Computed values

Ca4Ga2Al (R-3m), (10-11) surface, 8.7 Å film by PBEsol => surface energy per unit area 0.88 J/m^2
a-(Al2O3)0.333(SiO2)0.485(Sc2O3)0.182 by a learned potential => mass density (ρ) 2.863 g cm⁻³, total atom concentration 78.782 atoms/nm³, average cation coordination number 4.580
spinel MgSc2Se4 (Fd-3m), Zn on Sc's site, in the growth that favours it most by r²SCAN with HSE06 band edges (remark: further charges may be stable) => defect formation energy of the 0 charge state for EF at the valence band edge 1.64 eV, defect formation energy of the -1 charge state for EF at the valence band edge 2.03 eV
NbN2F5 (Imm2, orthorhombic) by r²SCAN and r²SCAN+rVV10 (remark: signs depend on the cell's orientation) => Pockels tensor component r23 (electronic part) 0.29 pm/V, Pockels tensor component r13 (electronic part) 0.28 pm/V, Pockels tensor component r33 (electronic part) -0.84 pm/V, Pockels tensor component r42 (electronic part) 0.30 pm/V, Pockels tensor component r51 (electronic part) 0.30 pm/V
CrTaO4 (P2/m, monoclinic) by r²SCAN+U => mean atomic volume 11.6 Å3/atom
BaNd2ZnO5 (I4/mcm, tetragonal) by revPBE => optical dielectric constant 4.77
Cs2YbCl4 (I4/mmm, tetragonal), +1.5% equibiaxial strain in (001) by PBEsol => lattice parameter c 16.88 angstrom, calculated density 3.996 g cm⁻³, average nearest-neighbor distance ⟨dNN⟩ 2.870 angstrom, relative change in the (001) interplanar spacing -0.673 %
BaPdO3 (P63mc) by r2SCAN => electron effective mass mn* (density of states) 6.6 m0, effective DOS Nc (T = 300 K) 4.2e+20 cm⁻³, energy separation to the next conduction band 0.00 eV, hole effective mass mh* 3.8 m0, hole DOS mass mdh 12 m0, Nv at 300 K 1e+21 cm⁻³
TiNi6Ge (P4/mmm) by r2SCAN => per-atom electron population of the occupied Ge(4p) states 3.1, barycentre of the filled part of the Ge 4p band referenced to the Fermi energy -5.03 eV
Na3Pu2Cl8 (C2/m, monoclinic) by r²SCAN+rVV10 => magnetic moment 0.85 μB per atom
Rh3IrCu (P-1, triclinic) by r2SCAN => ε2 at 0.5 eV excluding the intraband (Drude) term 218, ε2 at 0.75 eV excluding the intraband (Drude) term 159, ε2 at 1 eV excluding the intraband (Drude) term 123, ε2 at 1.25 eV excluding the intraband (Drude) term 91, ε2 at 1.5 eV excluding the intraband (Drude) term 62, ε2 at 2 eV excluding the intraband (Drude) term 32
szomolnokite (FeSO4·H2O) (C2/c) by r²SCAN+U => largest atom-resolved magnetic moment 3.47 μB, Js 0.00 T, E(lowest non-FM order) − E(FM) -8 meV per magnetic atom
double perovskite Ba2MgWO6 by r2SCAN => shear elastic modulus 82 GPa, Young's modulus E 205 GPa
Sc2SbTe (Pmmn), on the lattice of Sc2SbSe by PET-OMAD-S (machine-learned potential) => bulk modulus B0 101 GPa
Nb3Ni2Si (Imma, orthorhombic) by r2SCAN => magnetic moment 0.00 μB per atom
CsIO3 (R3m, rhombohedral) by HSE06 => computed minimum direct energy gap 4.30 eV, computed E_gap with SO coupling 4.10 eV, computed lowest direct energy gap with spin–orbit effects 4.10 eV; vs experiment: band gap = 4.2 eV (powder)
CsSmSiS4 (P212121, orthorhombic) by r2SCAN => powder d_eff 0.59 pm/V, maximum SHG coefficient d for parallel pump and harmonic polarizations 0.81 pm/V, nonlinear optical Miller delta δM 0.016 pm/V
AgHI2 (Pccm, orthorhombic) by r²SCAN shifted to the HSE06 gap with spin–orbit coupling => long-wavelength limit of the optical refractive index n∞ 2.15, optical dielectric constant 4.61, real part of the complex refractive index at 589 nm 2.24, Δn (long-wavelength limit) 0.220, Δn at 589 nm 0.257, constringence 16
Y2O2S (P63/mmc, hexagonal) by r2SCAN => ΔEf -3.50 eV per atom
RbSn2Br5 (I4/mcm, tetragonal), bromine vacancy defect (VBr), 16l site at (0.16, 0.66, 0.36) by r²SCAN+rVV10 with HSE06 band edges => N_unpaired (q = +1) 0.00, N_unpaired (q = 0) 1, N_unpaired (q = -1) 0.00
V2Sn (I4/mmm, tetragonal) by MACE-MPA-0 (machine-learned potential) (remark: without LO-TO splitting) => highest optical phonon frequency at Γ 244 cm-1
Ru2CuAl3 (Cmmm) by r2SCAN => shear elastic modulus 109 GPa, Young's modulus E 274 GPa
(110) B20 RhSi surface (P213, cubic) by PBEsol => workfunction 5.04 eV
La7Ir3 (P63mc, hexagonal) by r2SCAN => bulk modulus B0 50 GPa
ordered Hf0.25Zr0.75O2 (P1, triclinic) by MACE-MPA-0 (machine-learned potential) => isotropic shear modulus μ (Hill approximation) 94.55 GPa, Hill Young's modulus EH 245.1 GPa, Poisson's ratio νH in the Hill approximation 0.296, longitudinal wave speed cL in a polycrystal 6.891 km/s, transverse wave speed cT in a polycrystalline solid 3.710 km/s, elastic Debye temperature θD 543.4 K
BaAl2Si2O8 (P21/c, monoclinic), temperature: 600 K by r2SCAN => upper cut-off frequency enclosing 50% of the integrated spectral thermal conductivity κ(ω) for 100 nm grains 59 cm-1, upper cut-off frequency enclosing 90% of the integrated spectral thermal conductivity κ(ω) for 100 nm grains 436 cm-1
PaH2Cl2 (R-3m, rhombohedral) by r²SCAN+rVV10 => layer exfoliation energy 14.8 meV/Å^2, E_exf 35 meV per atom, interlayer binding energy for an energetically more favourable stacking 15.1 meV/Å^2, monolayer density of states at the Fermi level 0.10 per eV per atom, monolayer band overlap 0.19 eV
NaPaAs2 (R-3m, rhombohedral) by HSE06 => computed minimum direct energy gap 1.87 eV, computed E_gap with SO coupling 1.76 eV, computed lowest direct energy gap with spin–orbit effects 1.80 eV
(101) HfRh4Zn3 surface (P4/mmm, tetragonal), terminated by a half-occupied layer of Zn, with 2 Rh beneath by r2SCAN => workfunction 4.50 eV
PbZnP2O7 (P21/c, monoclinic) by r2SCAN => wavenumber of the highest-lying longitudinal polar phonon 1184 cm-1
KLaSn2O6 (C2/m) by PBEsol (remark: doubtful) => hole conductivity effective mass (directional harmonic mean) 4.699 m0
Ca11Fe2N10 (Cm, monoclinic), temperature: 600 K by r2SCAN => intragranular κ_lat along the a axis (grain size 100 nm) 2.1 W/m-K, intragranular κ_lat along the b axis (grain size 100 nm) 1.5 W/m-K, lattice thermal conductivity along the c axis within a single 100 nm grain 1.1 W/m-K